Calculated properties

HSE predicts that ζ-V2O5 (C2/m) has a calculated direct gap Eg^dir of 3.25 eV and a calculated band gap including spin-orbit coupling of 2.84 eV. As measured, V2O5 (Pmmn) has a smallest direct gap of 2.3 eV (powder, diffuse reflectance) and a band gap of 2.17 eV.

derived from HSE06, and from the study of self-trapping (r2SCAN, with the carrier's self-interaction removed), with any spin-orbit correction predicts that SrZrTiO5 (C2/c) has a calculated energy gap, corrected for any spin-orbit coupling, minus the depth of the self-trapped electron state below the CBM of 3.41 eV.

r²SCAN gives Na6H5F (C2/m) an electric field gradient Vzz at F of 0.027 ×10²¹ V/m² and a (Vxx − Vyy)/Vzz at the F site of 0.88.

HSE gives Au4SnSb2 (C2/c) a calculated band gap of 0.0 eV.

r2SCAN+U gives CaEuFeSbO6 (Pm) an energy above the hull (EAH) of 29 meV atom⁻¹, a mass per unit volume of 6.33 g/cm³ and a SOC-corrected formation energy of -2.471 eV per atom.

r2SCAN+rVV10 gives Pm-3m SmRh(111) on Pnma BaCu2Se2(001) (remark: this method failed a lab check: work of separation) a work of interfacial separation of 2.77 J m-2.

HSEsol+SOC gives BiSe2 (C2/m) a calculated smallest direct gap of 0.870 eV.

r2SCAN with spin–orbit coupling gives Sr2TeO5 (Cmcm) an Eg (r2SCAN+SOC) of 2.84 eV.